Simulation summary

When PbSnO3/LaSc0.75In0.25O3 on PbSnO3(001) is calculated with a dielectric-dependent hybrid with spin–orbit coupling (remark: this method failed a lab check: barrier for electrons), the conduction band lineup (LaSc0.75In0.25O3 measured from PbSnO3) is 2.762 eV.
When orthorhombic Li1 N4 Re1 Zn2 (Pmn2_1, No. 31) is calculated with r2SCAN meta-GGA, the zinc 3d occupation number per atom is 9.9, the occupied Zn 3d band centre relative to the VBM is -5.55 eV, the rhenium 5d occupation number per atom is 4.3, the occupied Re 5d band centre relative to the VBM is -4.50 eV, the nitrogen 2p occupation number per atom is 4.4 and the occupied N 2p band centre relative to the VBM is -2.81 eV.
When SrPd3Ga4 (P4/mmm) is calculated with r2SCAN meta-GGA, the hyperbolic bandwidth is 0.00 eV and the ⟨ε_2^inter⟩ (800–2500 nm) is 36.
When rhombohedral Bi1 La1 Te1 Y1 (R3m, No. 160) is calculated with r2SCAN+D3(BJ), the density of states within about 0.4 eV of the Fermi energy is 0.453 states/eV per atom.
When Rb3Re2OBr10 (I4/mmm) is calculated with r2SCAN+rVV10, the VB1–VB2 splitting in the spin channel of the VBM is 0.16 eV.
We ran r2SCAN meta-GGA on hexagonal As2 La2 Pd1 (P6_3/mmc, No. 194) (at 1.5 GPa) and found that its V/N is 25.0 A^3/atom.
When orthorhombic Mn2 Ni1 Pt6 (Fmmm, No. 69) is calculated with r2SCAN meta-GGA, the V/N is 14.5 A^3/atom.
We ran r2SCAN with HSE06's shift on ZnO-SiO2 glass (molar ratio 72:28) (remark: a learned potential made the glass) and found that its refractive index (633 nm) is 1.797.
When LiMgHf2Rh4 (R-3m) is calculated with r2SCAN meta-GGA, the PDOS(E_F) of hafnium 5d orbitals per eV per atom of Hf is 0.52 and the PDOS(E_F) of rhodium 4d orbitals per eV per atom of Rh is 0.15.
As measured, LaNbO4 (C2/c) has an optical gap of 4.35 eV (from a fit that allows for excitons, at an unstated temperature, by diffuse reflectance, on a powder). We ran HSE06 hybrid DFT on fergusonite LaNbO4 (C2/c) and found that its theoretical maximum gap around the Fermi energy is 5.464 eV and its theoretical E_LUMO − E_HOMO is 5.464 eV.
When Rb4HgP2 (R-3m) is calculated with DFT (PBEsol), the elastic-constant Debye temperature T_D is 141.2 K.
We ran r2SCAN+rVV10 on rhombohedral P3 Se1 Te3 Y8 (R-3m, No. 166) and found that its average Bader volume per Y atom is 18.8 Å3, its average Bader volume per P atom is 32.1 Å3, its average Bader volume per Te atom is 40.2 Å3 and its average Bader volume per Se atom is 31.6 Å3.
When a neutral Ag-on-In antisite (site 1 of 2) in AgIn (P6/mmm) (36-atom cell, In-rich) is calculated with r2SCAN meta-GGA, the ΔE_f is 0.44 eV.
We ran r2SCAN+U on monoclinic Ba2 O6 U1 Zr1 (C2/m, No. 12) and found that its E above hull is 10 meV atom⁻¹ and its ρ_calc is 7.23 g/cm^3.
When orthorhombic ordered ZnSn0.5Si0.5N2 (Pmn2_1, No. 31) is calculated with r2SCAN meta-GGA, the electron effective mass along a is 0.21 mₑ, the electron effective mass along c is 0.22 mₑ and the m_e*[010] is 0.27 mₑ.
We ran r2SCAN meta-GGA on LaNi6Sn6 (Immm) and found that its average La Bader charge is 1.28 e, its average Ni Bader charge is -0.29 e and its average Sn Bader charge is 0.08 e.